{"formula": "Al2RhTa3O6F12", "sg": "P-3", "xc": "DFT-HSE06", "theoretical bandgap energy [eV]": 4.52}
{"formula": "Bi12SnO20", "sg": "I23", "xc": "DFT-HSE06", "theoretical bandgap energy [eV]": 3.64, "expt.": "band gap 2.86 eV (powder, 295 K, diffuse reflectance)"}
{"formula": "BaBe2CdH8", "sg": "P-3m1", "xc": "DFT-HSE06", "theoretical bandgap energy [eV]": 4.58}
{"formula": "Sc2Si4O11", "sg": "P-1", "case": "uniaxial strain ε = +0.8% along [100]", "xc": "evGW@r²SCAN", "theoretical bandgap energy [eV]": 8.28}
{"formula": "Fe2IrPt5", "sg": "Pbam", "xc": "DFT-r2SCAN", "theoretical bandgap energy [eV]": 0.00}
{"formula": "Ba3SrBr8", "sg": "I4/mmm", "xc": "DFT-HSE06", "theoretical bandgap energy [eV]": 5.56}
{"formula": "Sc2InAl", "sg": "P4/mmm", "xc": "DFT-HSE06", "theoretical bandgap energy [eV]": 0.00}
{"formula": "Ta3FeRu4", "sg": "Pmmm", "xc": "DFT-r2SCAN", "theoretical bandgap energy [eV]": 0.00}
{"formula": "InGaZrBr6", "sg": "P-31c", "xc": "r²SCAN+rVV10", "theoretical bandgap energy [eV]": 1.75}
{"formula": "YCl3", "sg": "R-3c", "xc": "G0W0 with spin-orbit coupling", "theoretical bandgap energy [eV]": 7.61}
{"formula": "C14H4S12", "sg": "P-1", "case": "-1.2% biaxial strain in the (010) plane", "xc": "HSE06+D3(BJ)", "theoretical bandgap energy [eV]": 1.90}
{"formula": "TlAlPAs", "sg": "Cm", "xc": "GW (G0W0 from r²SCAN)", "theoretical bandgap energy [eV]": 0.89}
{"formula": "U6CN5", "sg": "C2/m", "xc": "DFT-HSE06", "theoretical bandgap energy [eV]": 0.00}
{"formula": "Bi2O3", "sg": "P-42_1c", "xc": "r²SCAN+rVV10", "theoretical bandgap energy [eV]": 1.94, "expt.": "optical gap 2.27 eV (from a Tauc plot for an indirect gap, at an unstated temperature, by diffuse reflectance, on a powder)"}
{"formula": "HfGeO4", "sg": "Cmmm", "case": "biaxial ε∥ = +3%, (001) plane", "xc": "DFT-HSE06", "theoretical bandgap energy [eV]": 3.26}
{"formula": "AgI2", "sg": "P-1", "xc": "DFT-HSE06", "theoretical bandgap energy [eV]": 1.50}
{"formula": "RhTe", "sg": "P2_1/c", "xc": "DFT-HSE06", "theoretical bandgap energy [eV]": 0.00}
{"formula": "Nowotny–Juza LiZnP", "xc": "DFT-HSE06", "theoretical bandgap energy [eV]": 1.88, "expt.": "band gap 2.04 eV (optical measurement at room temperature)"}
{"formula": "Sc2BiO2", "sg": "I4/mmm", "case": "(101) surface, 10.5 Å film", "xc": "MS-B86bl", "theoretical bandgap energy [eV]": 0.00}
{"formula": "Hf2Fe2Zn", "sg": "Immm", "xc": "DFT-r2SCAN", "theoretical bandgap energy [eV]": 0.00}
{"formula": "RuAsTe", "sg": "P2_1/c", "xc": "r²SCANh", "theoretical bandgap energy [eV]": 1.65}
{"formula": "Ba3PbBr4F4", "sg": "P4mm", "xc": "DFT-HSE06", "theoretical bandgap energy [eV]": 4.88}
{"formula": "wurtz-stannite Li2CdSiS4", "xc": "DFT-HSE06", "theoretical bandgap energy [eV]": 3.87, "expt.": "band gap 3.76 eV (orthorhombic)"}
{"formula": "Ag4AlF7", "sg": "C2/m", "xc": "DFT-HSE06", "theoretical bandgap energy [eV]": 2.52}